formula  symmetry  system  method  remark  result  experiment
hexagonal NpZn₃P₃  #194  -  DFT (r2SCAN)  -  absorption cross section per unit volume of a small sphere in water from 400 to 700 nm 5.1 μm²/μm³; absorption cross section per unit volume of a small sphere in water from 700 to 1350 nm 3.9 μm²/μm³  -
CsSmSiS4  P212121  at 300 K  r2SCAN+rVV10  -  50% quantile of the κ_L-weighted phonon frequency distribution 35 cm⁻¹; 90% quantile of the κ_L-weighted phonon frequency distribution 121 cm⁻¹  -
rhombohedral Ba₃LaO₄  #166  -  DFT (r2SCAN)  -  ΔH_f -2.8 eV atom⁻¹  -
tetragonal LaPdAgSn₂  #129  -  DFT (r2SCAN)  -  interband part of Im ε(ω) at a photon energy of 0.5 eV 47; interband part of Im ε(ω) at a photon energy of 0.75 eV 30; interband part of Im ε(ω) at a photon energy of 1 eV 19; interband part of Im ε(ω) at a photon energy of 1.25 eV 15; interband part of Im ε(ω) at a photon energy of 1.5 eV 16; interband part of Im ε(ω) at a photon energy of 2 eV 15  -
orthorhombic K₂SnSi₃O₉·H₂O  #19  -  DD-r2SCANH with spin-orbit coupling  -  theoretical band-gap energy 8.6 eV  -
monoclinic Rb₃TlS₃  #12  -  r2SCAN+rVV10  -  [101] hole mass 1.8 m_0; hole effective mass along [010] 11 m_0; effective mass of holes in a direction inclined at 9° to [101̄] 23 m_0  -
orthorhombic Al₂Sn₂SeS₃  #42  -  hybrid DFT (HSE06)  -  ΔH_f -0.7 eV atom⁻¹  -
orthorhombic KAuS  #63  -  r2SCAN+rVV10  -  bulk modulus divided by modulus of rigidity 2.11; speed of longitudinal sound waves 2.53 km s⁻¹; S-wave velocity V_S 1.36 km s⁻¹; mean sound speed 1.52 km s⁻¹; T_D 153 K; theoretical minimum κ_L 0.33 W m⁻¹ K⁻¹  -
xenotime thulium phosphate  -  -  rev-vdW-DF2  -  ΔH_f -3.2 eV atom⁻¹  formation enthalpy = -1965 kJ/mol, or -3.394 eV/atom (powder, 298.15 K, oxide-melt solution calorimetry)
YMo2Si2C  P4/mmm  neutral Y vacancy, 48-atom cell  DFT (LDA)  -  electronic DOS in a window of about ±0.4 eV centered on the Fermi energy 0.534 states/eV per atom  -
monoclinic YAg₂F₆  #12  -  r2SCAN+SOC  -  orbital contribution to the Ag magnetic moment with spins oriented along [0.52 0 1] 0.043 Bohr magnetons; orbital contribution to the Ag magnetic moment with spins oriented along [−0.90 0 1] 0.062 Bohr magnetons  -
rhombohedral dysprosium oxyfluoride  -  valence-band holes  hybrid DFT (HSE06)  -  Seebeck coefficient α for a doping density of 1e+18/cm³ at 600 K 777 μV K⁻¹; Seebeck coefficient α for a doping density of 1e+19/cm³ at 600 K 578 μV K⁻¹; Seebeck coefficient α for a doping density of 1e+20/cm³ at 600 K 380 μV K⁻¹; Seebeck coefficient α for a doping density of 1e+21/cm³ at 600 K 182 μV K⁻¹  -
orthorhombic tin monoxide  #31  valence-band holes  HSE06+SOC  -  Seebeck coefficient α for a doping density of 1e+18/cm³ at 600 K 628 μV K⁻¹; Seebeck coefficient α for a doping density of 1e+19/cm³ at 600 K 430 μV K⁻¹; Seebeck coefficient α for a doping density of 1e+20/cm³ at 600 K 236 μV K⁻¹; Seebeck coefficient α for a doping density of 1e+21/cm³ at 600 K 82 μV K⁻¹  -
monoclinic V₂O₃(SeO₃)₂  #14  substitutional fluorine on the oxygen site (F_O), on the 4e position, fractional coordinates 0.06, 0.54, 0.84  hybrid DFT (HSE06)  further charges may be stable  trap level E_t − E_v (0/1+) 2.41 eV; donor ionization energy (0/1+) 0.89 eV  -
monoclinic Cu₂CdGeTe₂S₂  #5  -  r2SCAN+SOC  The undoped crystal's own electrons and holes change the coefficient by 10 μV/K or more up to 10¹⁸ per cm³ at 600 K and up to 10¹⁹ at 900 K, and the second set's often at heavier doping and lower temperature too. Those values, of which some even have their sign reversed, hang on the gap, and on giving electrons and holes the same relaxation time. r2SCAN usually makes a gap too narrow. HSE06 gives these bands a gap of 0.97 eV  intrinsic thermopower along the most conductive direction at 300 K -266 μV K⁻¹; intrinsic thermopower along the most conductive direction at 600 K -191 μV K⁻¹; intrinsic thermopower along the most conductive direction at 900 K -152 μV K⁻¹; intrinsic S at T = 300 K along the principal axis with the second-largest σ -434 μV K⁻¹; intrinsic S at T = 600 K along the principal axis with the second-largest σ -214 μV K⁻¹; intrinsic S at T = 900 K along the principal axis with the second-largest σ -137 μV K⁻¹  -
hexagonal Pd₂Ge  -  -  DFT-PBEsol  -  min. optical phonon freq. at Γ (imag. as negative) 61.52 cm⁻¹  -
monoclinic CaZr(AsO₄)₂  #12  -  DFT (r2SCAN)  -  CBM effective mass 0.98 m_0  -
triclinic BaAg₂GeSeS₃  #1  n-type conduction  HSE06+SOC  -  Seebeck coefficient α for a doping density of 1e+18/cm³ at 300 K -349 μV K⁻¹; Seebeck coefficient α for a doping density of 1e+19/cm³ at 300 K -179 μV K⁻¹; Seebeck coefficient α for a doping density of 1e+20/cm³ at 300 K -73 μV K⁻¹  -
monoclinic YSe₃O₉  #9  -  DFT (r2SCAN)  -  electron occupation of the 4d subshell per yttrium atom 1.1; normalized first moment of the occupied Y 4d projected density of states about the VBM -3.42 eV; electron occupation of the 4p subshell per selenium atom 1.8; normalized first moment of the occupied Se 4p projected density of states about the VBM -5.09 eV; electron occupation of the 2p subshell per oxygen atom 4.8; normalized first moment of the occupied O 2p projected density of states about the VBM -2.47 eV  -
trigonal Al₂MoO₆  #162  -  HSE06+BSE  -  binding energy of the first direct exciton 0.840 eV; energy of the lowest optically active exciton 2.708 eV; refractive index n at 589 nm with electron-hole interaction 2.649  -
alpha-magnesium arsenide  -  -  DFT (r2SCAN)  -  frequency of the highest polar LO mode 327 cm⁻¹  -
monoclinic SbAsO₃  #14  -  r2SCAN+rVV10 with the gap of HSE06, with independent particles  -  Im(ñ) of the film at 193 nm 1.17; optical constant n of the film at a wavelength of 193 nm 2.26  -
monoclinic MnO(SeO₄)  #15  -  GW (G0W0@r2SCAN)  -  quasiparticle renormalization factor Z at the VBM 0.66; quasi-particle pole strength at the conduction band bottom 0.67  -
hexagonal Er₃NiGaS₇  #173  -  DFT (r2SCAN)  -  mean atomic volume 20 Å3/atom  -